Simulation summary

compound; symmetry; system; observed; method; Sommerfeld constant [mJ/(mol K²)]
tetragonal AlCo2Ni; #123; under an applied pressure of 12 GPa; -; PBEsol+DMFT; 40.16
orthorhombic nickel monosilicide (NiSi); #59; -; NiSi (Pnma): Sommerfeld coefficient 1.73 mJ/(mol K²); PBEsol+DMFT; 1.340
tetragonal CoPd2Rh2; #139; in the unit cell of CoPt2Pd2; -; PBEsol+DMFT; 58.65
Mg2RhIn3; R-3m; -; -; PBEsol+DMFT; 4.494
hexagonal As2CrZr6; #189; under an applied pressure of 5 GPa; -; PBEsol+DMFT; 18.540
Heusler Mn2VAl; Fm-3m; -; -; PBEsol+DMFT; 25.376
orthorhombic CaLaPtRh; #38; -; -; PBEsol+DMFT; 1.924
MoAu2; Cmcm; -; -; PBEsol+DMFT; 7.614